What is the first ionisation energy of Rb? It is 4.18 eV.

The first ionisation energy of the Sr atom is 5.69 eV.

Y's first ionisation energy is 6.22 eV.

For Zr, the first ionisation energy is 6.63 eV.